HISS+SOC predicts that TaP (I41md) (+1.6% uniaxial strain along [110], other dimensions held) has a calculated band gap of 0.00 eV. When unstrained TaP (I41md) is measured, the band gap is 0 eV (metallic, no gap).
DFT-PBEsol predicts that Cs₂TaNbO₆ (Amm2) has a static relative permittivity of 14.4.
DFT-r2SCAN gives ScCoPtAl (F4̄3m) a max. atomic-sphere spin moment ms of 1.53 μB.
r2SCAN+rVV10 gives a β-Zr₂N₂S (0001)/rutile CoF₂ (100) junction a separation work of 1.29 J/m2, a smallest cross-interface atomic separation of 1.99 Å and a dipole potential step across the interface of -0.527 eV.
AM05 gives NbO (Pm3̄m) a mean density of states in a window of roughly ±0.2 eV centred on EF of 0.386 states/eV per atom.
DFT-r2SCAN gives Ba₃CoN₃ (P6₃/m) a barium 5d density of states at the Fermi energy per eV per barium atom of 0.065, a cobalt 3d density of states at the Fermi energy per eV per cobalt atom of 0.26 and a nitrogen 2p density of states at the Fermi energy per eV per nitrogen atom of 0.18.
DFT-r2SCAN gives TaGe2 (I4/mmm) (remark: metallic, and in good metals electrons carry most of the heat) a κel at 300 K from the Wiedemann–Franz relation of 71 W/(m·K), a K/μ of 1.21, a longitudinal elastic wave velocity (vl) of 5.52 km s⁻¹, a transverse wave speed cT of 3.46 km s⁻¹, an average sound speed v_avg of 3.81 km s⁻¹, a θD of 449 K and a lower limit of lattice thermal conductivity of 1.1 W/(m·K).
DFT-HSE06 gives Ba₃Y₂TcO₉ (P3̄m1) a maximum absolute local magnetic moment on Tc (atomic-sphere integration) of 0.54 μB.
r2SCAN+rVV10 predicts that C11H9N5O6 (P-1) has a ⟨V_Bader⟩(C) of 8.6 Å^3, a ⟨V_Bader⟩(H) of 4.7 Å^3, a ⟨V_Bader⟩(O) of 16.6 Å^3 and a ⟨V_Bader⟩(N) of 11.7 Å^3.
DFT-r2SCAN gives YSc2Mg6 (P6/mmm) an average QTAIM charge of Y of 0.46 e and an average QTAIM charge of Sc of 0.40 e.
r2SCAN+rVV10 predicts that C₁₂H₁₆Cd₅Cl₂N₂₈O₂ (P1̄) has a ⟨V_Bader⟩(Cd) of 15.3 Å^3, a ⟨V_Bader⟩(C) of 7.7 Å^3, a ⟨V_Bader⟩(O) of 12.8 Å^3, a ⟨V_Bader⟩(N) of 13.3 Å^3, a ⟨V_Bader⟩(H) of 6.5 Å^3 and a ⟨V_Bader⟩(Cl) of 33.2 Å^3.
DFT-r2SCAN gives Mn₂NiPtSb₂ (R3m) a bulk modulus B of 114 GPa.
PBEsol+DMFT gives MoS₂ (Pa3̄) (2 GPa) a maximum dynamically screened moment of a d shell in the paramagnetic state of 1.555 μB and a maximum equal-time d-shell moment of 2.250 μB.
r2SCAN+rVV10 predicts that Sr₈As₂P₃ (Cmmm) has a shortest Sr–P bond length of 3.03 Å and a shortest Sr–As bond length of 3.09 Å.
r2SCAN with HSE06 band edges predicts that the As vacancy (V_{As}) in Ti₂Rh₂SbAs (Pm) (Wyckoff position 1b at (0.62, 0.5, 0.37), most favourable chemical potential limit for the defect) (remark: further charges may be stable) has a defect formation energy of the +1 charge state for EF at the valence band edge of 2.96 eV, a defect formation energy of the 0 charge state for EF at the valence band edge of 3.54 eV, a defect formation energy of the -1 charge state for EF at the valence band edge of 4.24 eV, a defect formation energy of the -2 charge state for EF at the valence band edge of 5.20 eV and a defect formation energy of the -3 charge state for EF at the valence band edge of 6.41 eV.
DFT-r2SCAN gives a Cd dopant on a Ca site (Cd_{Ca}) (4-fold site) in Ca₅Sn₃H (Fmmm) (1 in every 20 substituted) an a-axis length of 11.33 Å, a unit-cell edge length b of 11.33 Å, a lattice constant c of 15.29 Å, a mean dopant-site bond length (CN = 4) of 3.030 Å and a ΔV_atom/V_atom of -1.447 %.